According to r²SCAN, SrSiF6 [R-3] has a formation energy of -3.8 eV/atom.
At the r²SCAN+rVV10 level, KCaOs4P4 [Cmmm] shows a density of 8.95 g/cm³, an energy above competing phases of 62 meV/atom, a cohesive energy of 5.70 eV/atom and a states at Fermi level of 0.35 per eV per atom.
At the GGA-PBEsol level, cubic tripotassium antimonide [Fm-3m, cubic] shows a Poisson's ratio (Hill average) of 0.280.
At the PET-OMAD-S (machine-learned potential) level, theta-Al2Cu (remark: without LO-TO splitting) shows a highest zone-center phonon of 318 cm-1.
According to r²SCAN+rVV10, Rb2Hg3Sn2F12 [C2/m, monoclinic] has a magnetic moment of 0.0 μB/atom.
At the rSCAN level, a 2D form of Zr2TaNbS4Se4 (biaxial strain ε∥ = +1.5%) (remark: doubtful) shows a density of states within about 0.2 eV of the Fermi level of 0.523 states/eV per atom.
According to r²SCAN+U, Sr2FeCrO6 [C2/m, monoclinic] has a largest atomic moment of 3.95 μB, a magnetisation of 0.41 T and a size of the spin polarisation at Fermi level of 89 %.
At the r²SCAN level, LiSbS2 [Cmc21, orthorhombic] shows an electronic permittivity of 8.25.
At the r²SCAN level, A15 V3Co shows a lowest optical phonon at the zone centre (negative if imaginary) of 171.2 cm⁻¹.
At the HSE level, zinc manganese oxide [I41/amd, tetragonal] shows a magnetic moment of 0.0 μB/atom.
At the HSEsol level, Tl3TaSe4 [P-43m] shows a formation energy of -0.6 eV/atom.
At the PET-OMat-S (machine-learned potential) level, B20 PtAl [P213] (at 6 GPa) shows a volume of 14 Å³/atom.
At the r²SCAN+rVV10 level, PbMgF6 [R-3, rhombohedral] shows a density of 5.47 g/cm³, an energy above competing phases of -23 meV/atom and a cohesive energy of 4.07 eV/atom.
At the PW91 level, BaCu2Se2 [I4/mmm, tetragonal] (with the lattice vectors of BaCu2S2) (remark: doubtful: the gap is so narrow that the bands may be crossed or inverted) shows a calculated band gap of 0.1 eV. Experiment gives BaCu2Se2 (Pnma) an optical gap of 1.8 eV (roughly, at room temperature, by optical transmission and diffuse reflectance, on a polycrystal).
According to AM05, CrB-type nickel monoboride ((100) in-plane biaxial strain of -3.6%, no out-of-plane cell relaxation) has a density of states within about 0.2 eV of the Fermi level of 0.259 states/eV per atom, a mean Fermi velocity of 4.695 10⁵ m/s, an energy relative to the unstrained cell of 46.32 meV/atom and a mean in-plane stress, positive in tension of -28.76 GPa.
According to r²SCAN+D4, NOF [Pnma] has a calculated band gap of 3.5 eV.